First-principles data

Task: estimate the r2SCAN result for Ag2CrO4 [Pnma].
Answer: constant-volume heat capacity at 50 K 51.8 J/(mol K), constant-volume heat capacity at 100 K 85.4 J/(mol K), constant-volume heat capacity at 200 K 120.4 J/(mol K), constant-volume heat capacity at 298 K 138.6 J/(mol K), constant-volume heat capacity at 600 K 161.7 J/(mol K) and constant-volume heat capacity at 1000 K 169.4 J/(mol K)
When it is measured, the heat capacity is 142.3 J/(mol K) (298.15 K, evaluated compilation).

Task: estimate the r2SCAN result for TlZr2(PO4)3 [R-3c].
Answer: constant-volume heat capacity at 50 K 68 J/(mol K), constant-volume heat capacity at 100 K 142 J/(mol K), constant-volume heat capacity at 200 K 241 J/(mol K), constant-volume heat capacity at 298 K 301 J/(mol K), constant-volume heat capacity at 600 K 391 J/(mol K) and constant-volume heat capacity at 1000 K 425 J/(mol K)

Task: estimate the r2SCAN result for KBi2CuS4 [Cmc21, No. 36].
Answer: constant-volume heat capacity at 50 K 82.4 J/(mol K), constant-volume heat capacity at 100 K 140.8 J/(mol K), constant-volume heat capacity at 200 K 180.0 J/(mol K), constant-volume heat capacity at 298 K 190.4 J/(mol K), constant-volume heat capacity at 600 K 196.8 J/(mol K) and constant-volume heat capacity at 1000 K 198.4 J/(mol K)

Task: estimate the r²SCAN+rVV10 result for claudetite (As2O3) [P21/c, No. 14].
Answer: constant-volume heat capacity at 50 K 22.5 J/(mol K), constant-volume heat capacity at 100 K 45.0 J/(mol K), constant-volume heat capacity at 200 K 76.5 J/(mol K), constant-volume heat capacity at 298 K 94.5 J/(mol K), constant-volume heat capacity at 600 K 115.0 J/(mol K) and constant-volume heat capacity at 1000 K 121.0 J/(mol K)
Measurements on As2O3 (P21/c) find a heat capacity of 22.86 cal/(mol K) (monoclinic, stable, 298 K).

Q: What does r²SCAN+rVV10 give for Mg(NO3)2·2H2O [P21/c, No. 14]?
A: The constant-volume heat capacity at 50 K is 38 J/(mol K), the constant-volume heat capacity at 100 K is 98 J/(mol K), the constant-volume heat capacity at 200 K is 165 J/(mol K), the constant-volume heat capacity at 298 K is 208 J/(mol K), the constant-volume heat capacity at 600 K is 279 J/(mol K) and the constant-volume heat capacity at 1000 K is 318 J/(mol K).

Q: What does r2SCAN give for Nb2Co2AlBi [I-42d, No. 122]?
A: The constant-volume heat capacity at 50 K is 27.0 J/(mol K), the constant-volume heat capacity at 100 K is 76.8 J/(mol K), the constant-volume heat capacity at 200 K is 122.4 J/(mol K), the constant-volume heat capacity at 298 K is 136.2 J/(mol K), the constant-volume heat capacity at 600 K is 146.4 J/(mol K) and the constant-volume heat capacity at 1000 K is 148.2 J/(mol K).

Q: What does r2SCAN give for YbGa2 [P63/mmc, No. 194]?
A: The constant-volume heat capacity at 50 K is 30.9 J/(mol K), the constant-volume heat capacity at 100 K is 56.1 J/(mol K), the constant-volume heat capacity at 200 K is 69.3 J/(mol K), the constant-volume heat capacity at 298 K is 72.3 J/(mol K), the constant-volume heat capacity at 600 K is 74.1 J/(mol K) and the constant-volume heat capacity at 1000 K is 74.7 J/(mol K).

Task: estimate the r²SCAN+rVV10 result for RePCl9 [P-1, No. 2].
Answer: constant-volume heat capacity at 50 K 87 J/(mol K), constant-volume heat capacity at 100 K 156 J/(mol K), constant-volume heat capacity at 200 K 219 J/(mol K), constant-volume heat capacity at 298 K 243 J/(mol K), constant-volume heat capacity at 600 K 265 J/(mol K) and constant-volume heat capacity at 1000 K 271 J/(mol K)

Task: estimate the r2SCAN result for Al3CrS6 [R3, No. 146].
Answer: constant-volume heat capacity at 50 K 23 J/(mol K), constant-volume heat capacity at 100 K 92 J/(mol K), constant-volume heat capacity at 200 K 182 J/(mol K), constant-volume heat capacity at 298 K 215 J/(mol K), constant-volume heat capacity at 600 K 240 J/(mol K) and constant-volume heat capacity at 1000 K 246 J/(mol K)

Task: estimate the r2SCAN result for scheelite-type NaTcO4.
Answer: constant-volume heat capacity at 50 K 30.0 J/(mol K), constant-volume heat capacity at 100 K 63.6 J/(mol K), constant-volume heat capacity at 200 K 96.6 J/(mol K), constant-volume heat capacity at 298 K 112.8 J/(mol K), constant-volume heat capacity at 600 K 135.6 J/(mol K) and constant-volume heat capacity at 1000 K 144.0 J/(mol K)

Task: estimate the r2SCAN result for CaBiRuO6 [P-31c, No. 163].
Answer: constant-volume heat capacity at 50 K 27.9 J/(mol K), constant-volume heat capacity at 100 K 71.1 J/(mol K), constant-volume heat capacity at 200 K 138.6 J/(mol K), constant-volume heat capacity at 298 K 174.6 J/(mol K), constant-volume heat capacity at 600 K 209.7 J/(mol K) and constant-volume heat capacity at 1000 K 218.7 J/(mol K)

Task: estimate the r2SCAN result for Cs2NaAu3(CN)6 [P63/mmc, No. 194].
Answer: constant-volume heat capacity at 50 K 149 J/(mol K), constant-volume heat capacity at 100 K 223 J/(mol K), constant-volume heat capacity at 200 K 313 J/(mol K), constant-volume heat capacity at 298 K 353 J/(mol K), constant-volume heat capacity at 600 K 392 J/(mol K) and constant-volume heat capacity at 1000 K 418 J/(mol K)

Q: What does r²SCAN+U give for BaNi2Sn2O7 [I4/mmm, No. 139]?
A: The constant-volume heat capacity at 50 K is 35 J/(mol K), the constant-volume heat capacity at 100 K is 104 J/(mol K), the constant-volume heat capacity at 200 K is 196 J/(mol K), the constant-volume heat capacity at 298 K is 240 J/(mol K), the constant-volume heat capacity at 600 K is 281 J/(mol K) and the constant-volume heat capacity at 1000 K is 293 J/(mol K).

Q: What does r2SCAN give for SrPd [Cmcm, No. 63]?
A: The constant-volume heat capacity at 50 K is 28.2 J/(mol K), the constant-volume heat capacity at 100 K is 42.4 J/(mol K), the constant-volume heat capacity at 200 K is 47.8 J/(mol K), the constant-volume heat capacity at 298 K is 49.0 J/(mol K), the constant-volume heat capacity at 600 K is 49.6 J/(mol K) and the constant-volume heat capacity at 1000 K is 49.8 J/(mol K).

Q: What does r2SCAN give for BaAg2SnS4 [I222, No. 23]?
A: The constant-volume heat capacity at 50 K is 84.0 J/(mol K), the constant-volume heat capacity at 100 K is 133.6 J/(mol K), the constant-volume heat capacity at 200 K is 173.6 J/(mol K), the constant-volume heat capacity at 298 K is 186.4 J/(mol K), the constant-volume heat capacity at 600 K is 196.0 J/(mol K) and the constant-volume heat capacity at 1000 K is 198.4 J/(mol K).

Task: estimate the r2SCAN result for LiYF4 [I41/a, No. 88].
Answer: constant-volume heat capacity at 50 K 16.8 J/(mol K), constant-volume heat capacity at 100 K 52.2 J/(mol K), constant-volume heat capacity at 200 K 103.8 J/(mol K), constant-volume heat capacity at 298 K 124.8 J/(mol K), constant-volume heat capacity at 600 K 142.8 J/(mol K) and constant-volume heat capacity at 1000 K 147.0 J/(mol K)
Measurements on it find a heat capacity of 136 J/(mol K) (tetragonal, single crystal, 300 K).

Q: What does r2SCAN give for PbHoCuSe3 [Pnma]?
A: The constant-volume heat capacity at 50 K is 73.8 J/(mol K), the constant-volume heat capacity at 100 K is 119.4 J/(mol K), the constant-volume heat capacity at 200 K is 141.0 J/(mol K), the constant-volume heat capacity at 298 K is 145.8 J/(mol K), the constant-volume heat capacity at 600 K is 148.8 J/(mol K) and the constant-volume heat capacity at 1000 K is 149.4 J/(mol K).

Q: What does r²SCAN+rVV10 give for ErHCl [R-3m, No. 166]?
A: The constant-volume heat capacity at 50 K is 15.3 J/(mol K), the constant-volume heat capacity at 100 K is 33.0 J/(mol K), the constant-volume heat capacity at 200 K is 45.0 J/(mol K), the constant-volume heat capacity at 298 K is 50.4 J/(mol K), the constant-volume heat capacity at 600 K is 63.3 J/(mol K) and the constant-volume heat capacity at 1000 K is 69.9 J/(mol K).

Q: What does r2SCAN give for RbScO2 [R-3m]?
A: The constant-volume heat capacity at 50 K is 14.8 J/(mol K), the constant-volume heat capacity at 100 K is 38.4 J/(mol K), the constant-volume heat capacity at 200 K is 70.0 J/(mol K), the constant-volume heat capacity at 298 K is 83.6 J/(mol K), the constant-volume heat capacity at 600 K is 95.2 J/(mol K) and the constant-volume heat capacity at 1000 K is 98.0 J/(mol K).

Task: estimate the r2SCAN result for Gd3AlCrS7 [P1, No. 1].
Answer: constant-volume heat capacity at 50 K 72 J/(mol K), constant-volume heat capacity at 100 K 162 J/(mol K), constant-volume heat capacity at 200 K 244 J/(mol K), constant-volume heat capacity at 298 K 271 J/(mol K), constant-volume heat capacity at 600 K 292 J/(mol K) and constant-volume heat capacity at 1000 K 296 J/(mol K)

Q: What does r2SCAN give for AgSbTeO6 [P-31c]?
A: The constant-volume heat capacity at 50 K is 36.9 J/(mol K), the constant-volume heat capacity at 100 K is 72.9 J/(mol K), the constant-volume heat capacity at 200 K is 130.5 J/(mol K), the constant-volume heat capacity at 298 K is 166.5 J/(mol K), the constant-volume heat capacity at 600 K is 206.1 J/(mol K) and the constant-volume heat capacity at 1000 K is 217.8 J/(mol K).

Q: What does r2SCAN give for Ba2ScHO3 [I4mm, No. 107]?
A: The constant-volume heat capacity at 50 K is 34.3 J/(mol K), the constant-volume heat capacity at 100 K is 71.4 J/(mol K), the constant-volume heat capacity at 200 K is 115.5 J/(mol K), the constant-volume heat capacity at 298 K is 138.6 J/(mol K), the constant-volume heat capacity at 600 K is 163.1 J/(mol K) and the constant-volume heat capacity at 1000 K is 170.1 J/(mol K).

Q: What does r²SCAN+U give for Ba3CoSb2O9 [P-3m1, No. 164]?
A: The constant-volume heat capacity at 50 K is 58 J/(mol K), the constant-volume heat capacity at 100 K is 154 J/(mol K), the constant-volume heat capacity at 200 K is 261 J/(mol K), the constant-volume heat capacity at 298 K is 309 J/(mol K), the constant-volume heat capacity at 600 K is 354 J/(mol K) and the constant-volume heat capacity at 1000 K is 366 J/(mol K).

Task: estimate the r2SCAN result for KNb3O8 [Cmcm].
Answer: constant-volume heat capacity at 50 K 41 J/(mol K), constant-volume heat capacity at 100 K 106 J/(mol K), constant-volume heat capacity at 200 K 187 J/(mol K), constant-volume heat capacity at 298 K 228 J/(mol K), constant-volume heat capacity at 600 K 275 J/(mol K) and constant-volume heat capacity at 1000 K 290 J/(mol K)